Simulation summary

Compound  Symmetry  Case  Method  Remark  Result  observed
ordered Sr₀.₅Ca₀.₅Al₂  F4̄3m, #216  -  isotropic Eliashberg theory in r2SCAN  -  isotropic Migdal–Eliashberg critical temperature 0.4 K  -
HfMnCuRh  F4̄3m, #216  -  HSE06  -  lowest optical phonon frequency at Γ (imaginary shown as negative) 125.0 1/cm  -
KFeCl₃  C2/m, #12  -  r2SCAN+U+rVV10  -  hull distance 68 meV atom⁻¹; ρ_calc 2.49 g/cc  -
La₂AuGe₃  Imm2, #44  -  r2SCAN  -  ε2^inter(3 eV) 13; ε2^inter(5 eV) 8.3  -
Pb(001) in contact with AlF₃(112̄0)  -  -  r2SCAN+rVV10 with HSE06 band edges  -  n-type Schottky barrier 0.892 eV  -
PdTe₂O₅  C2/c, #15  at a temperature of 300 K  r2SCAN+rVV10  -  phonon frequency at which cumulative κ_lat reaches 50% of the total 47 1/cm; phonon frequency at which cumulative κ_lat reaches 90% of the total 196 1/cm  -
Zr₆In₅Al  Immm, #71  -  r2SCAN  -  C44 86.2 GPa; C55 57.8 GPa; C66 86.2 GPa  -
(110) cubic BaZrO₃ surface  Pm3̄m, #221  terminated by a half layer of O over BaZrO, from the bulk band edges  r2SCAN  -  valence band maximum below the vacuum level 6.25 eV  -
La₂Cu₄Ge₃As  P4mm, #99  -  r2SCAN  -  per-atom electron population of the occupied La(5d) states 2.3; band center ε_5d − EF of occupied La states -2.98 eV; per-atom electron population of the occupied La(4f) states 0.2; band center ε_4f − EF of occupied La states -2.00 eV; per-atom electron population of the occupied Cu(3d) states 9.7; band center ε_3d − EF of occupied Cu states -3.53 eV  -
TaGeSi  I4mm, #107  -  HSE06  -  theoretical bandgap energy 0.00 eV  TaGeSi (phase not stated): band gap = 0 eV (metallic, no gap)
Ir₇Cu  Fm3̄m, #225  in the Pt₇Cu lattice  HSE12+SOC  doubtful  DOS near EF (about ±0.2 eV) 0.697 states/eV per atom  -
ordered CdTe₀.₂₅Se₀.₇₅  P4̄3m, #215  v(Se)  DD-RSH-CAM  further charges may be stable  transition level ε(2+/0) measured from the VBM 1.33 eV; transition level ε(2+/0) measured down from the CBM 0.51 eV  -
MgPdF₆  P3̄1c, #163  at a temperature of 600 K  r2SCAN  -  lattice thermal conductivity (kL) 3.7 W/mK; kL (no isotope scattering) 3.8 W/mK; lattice thermal conductivity at a crystallite size of 100 nm 3.2 W/mK; phononic thermal diffusivity 1.1 mm²/s; isochoric heat capacity per unit volume 3.31 MJ/(m³ K); heat-capacity-weighted mean anharmonic linewidth relative to frequency (%) 4.1  -
C10H13NO  P1  -  r2SCAN+rVV10  -  me* along a 0.83 m_e; electron effective mass in a direction tilted 10 degrees from the perpendicular to the ab plane 3.6 m_e  -
Bi₂FeAlO₆  R3, #146  -  r2SCAN+U and HSE06  -  εs 45.4  -
Zr₃CoIr₂Al₃  P6̄2m, #189  -  r2SCAN  -  DOS at EF 0.44 per eV per atom  -
PdNi₂Al  P4/mmm, #123  at p = 7.5 GPa  HSE06  -  DOS near EF (about ±0.2 eV) 0.228 states/eV per atom; spin polarization ratio near the Fermi energy -0.65 %; largest atomic spin magnetic moment 0.747 μ_B  -
HfTe₂(0001)/Cu(111) junction  -  -  r2SCAN+rVV10  -  work of separation W_sep 1.04 J m-2; shortest interatomic distance across the interface 2.55 Å; contact potential difference V_CPD -0.162 eV  -
NdIrGe  Pnma, #62  -  r2SCAN  -  first-neighbor distance r(Ir–Ge) 2.59 Å; first-neighbor distance r(Nd–Ir) 2.98 Å  -
LiNbSe₃  R3̄, #148  -  r2SCAN  -  volume 22.7 Å3/atom  -
Li₂Au₂Ni  P4/mmm, #123  superlattice with 1/1 periodicity  BEEF-vdW  doubtful: the average over energy may be far from the value at the Fermi level itself, and can even change the other way  DOS near EF (about ±0.4 eV) 0.546 states/eV per atom  -
AsS  C2/m, #12  -  r2SCAN+D3(BJ)  doubtful: it relaxed to a cell whose proportions differ from the given one's by over 8%  volume 24.3 Å3/atom  AsS (P21/c): volume = 24.99 Å³/atom (293 K, diffraction)
Fe₂Rh₄ZnGa  P4/mmm, #123  -  r2SCAN  -  DOS at EF 0.10 per eV per atom  -
RbMnRuAs₂  I4̄m2, #119  -  r2SCAN  -  Bader partial charge averaged over Rb sites 0.77 e; Bader partial charge averaged over Mn sites 0.76 e; Bader partial charge averaged over Ru sites -0.18 e; Bader partial charge averaged over As sites -0.68 e  -
LaCr₂Al₂₀  Fd3̄m, #227  neutral v(La), La-rich  r2SCAN  -  E_f (unrelaxed) 3.20 eV; ΔM_tot -0.5 μ_B  -
C₁₇H₉Cl₂NO₃Pb  P1̄, #2  -  r2SCAN+rVV10 shifted to the HSE06 gap  -  zero-frequency electronic refractive index 2.08; high-frequency dielectric constant 4.32; optical constant n at 589 nm 2.41; birefringence Δn at long wavelengths 0.611; optical birefringence at 589 nm 1.121; direct absorption onset at α = 1 μm⁻¹ 2.28 eV  -
YPt₂In  P6₃/mmc, #194  -  r2SCAN  -  √⟨u²⟩ per Cartesian component for Y at 0 K 0.039 Å; √⟨u²⟩ per Cartesian component for Pt at 0 K 0.033 Å; √⟨u²⟩ per Cartesian component for In at 0 K 0.037 Å  -
Ag₅Si  Amm2, #38  +1% [100] uniaxial strain  LDA  -  DOS near EF (about ±0.2 eV) 0.312 states/eV per atom  -
MnPdAuIn  F4̄3m, #216  -  r2SCAN  -  real part of the dielectric function at 633 nm -9.3; ε2 at 633 nm 4.3  -
(101̄1) La₃Pt₄ surface  R3̄, #148  terminated by Pt over La  r2SCAN  -  average surface formation energy 1.16 J m-2; mean direction-averaged surface stress (tensile positive) 1.1 N/m  -
Ca₂InGaS₅  Cmc2₁, #36  -  r2SCAN  -  effective mass of electrons 0.44 m_e  -
NbW₃S₇Se  P3m1, #156  +1.5% biaxial strain parallel to (0001)  r2SCAN+D3(BJ)  -  unit cell dimension a 3.275 Å; cell parameter along the c axis 24.60 Å; ρ_calc 6.889 g/cc; avg. NN distance rNN 2.443 Å; shortest S–neighbor distance in the first coordination shell 2.418 Å; maximum first-shell bond length around sulfur 2.458 Å  -